First-principles data

Na5CuO2Te (P4/mmm) (element: Na) was studied in PBEsol, harmonic, where its lowest optical phonon at Γ (negative if imaginary) by PBEsol equals 92 cm⁻¹, its highest phonon at Γ without the LO shift by PBEsol equals 640 cm⁻¹, its lowest phonon among the waves that double the cell (negative if imaginary) by PBEsol equals 28 cm⁻¹, its most imaginary phonon (negative, or 0 if there is none) by PBEsol equals 0 cm⁻¹, its top of the phonon spectrum by PBEsol equals 691 cm⁻¹ and its mean phonon frequency by PBEsol equals 200 cm⁻¹.

MgPd2Sb (Fm-3m) was studied in r2SCAN, where its share of sunlight that a flat surface absorbs equals 43 %, its plasmonic quality −ε1/ε2 at 633 nm equals 0.00, its reflectance at 633 nm equals 39 %, its transmittance of daylight through a film 10 nm thick equals 27 %, its contrast of the reflectance between polarisations at 633 nm equals 0 points and its ratio of the second-greatest to the greatest of the three principal plasma energies equals 1.

Hf12Ti9Mo4Sn15 (P-31m, trigonal) was studied in LDA, where its density equals 10.39 g/cm³ and its states at Fermi level equals 0.61 per eV per atom.

Cs2CaVI6 (Fm-3m) was studied in PBE, where its density equals 4.33 g/cm³, its energy above competing phases equals 62 meV/atom and its cohesive energy equals 2.88 eV/atom.

Ca2CoNbO6 (R-3, rhombohedral) was studied in r2SCAN+U, where its net magnetic moment equals 0.00 μB per atom.

Within r2SCAN, MgBe4SiP2 (R-3m, rhombohedral) is found to have a density of 2.30 g/cm³ and a cohesive energy of 3.80 eV/atom.

YTlSe2 (R-3m, rhombohedral) was studied in PBEsol, where its lowest optical phonon at the zone centre (negative if imaginary) equals 46.67 cm⁻¹, its mean lattice thermal conductivity at 300 K equals 1.581 W/(m K), its lattice thermal conductivity across the c axis at 300 K equals 1.727 W/(m K), its lattice thermal conductivity along the c axis at 300 K equals 1.289 W/(m K) and its mean lattice thermal conductivity at 300 K with a single isotope of each element equals 1.587 W/(m K).

Measurements on unstrained CuAlO2 (R-3m) find a volume of 10.04 Å³/atom (diffraction). Within rigid-ion Morse (force field), delafossite CuAlO2 (R-3m) (-0.75% uniaxial strain along [11-20]) is found to have a volume of 9.8 Å³ per atom.

GaScN2 (R3m) (on the lattice of GaAlN2) was studied in PBEsol (remark: doubtful), where its hole mass (harmonic mean over directions) equals 1.822 m_e.

Within r2SCAN, Ti6WSi (Pm-3, cubic) is found to have a density of 6.35 g/cm³, an energy above competing phases of 98 meV/atom, a cohesive energy of 5.27 eV/atom and a states at Fermi level of 0.95 per eV per atom.

RbSnCl3 (P63mc) (no spin) was studied in r2SCAN, where its formation energy equals -1.57 eV per atom.

Within rev-vdW-DF2, InBi (P4/nmm, tetragonal) is found to have a net magnetic moment of 0.00 μB per atom.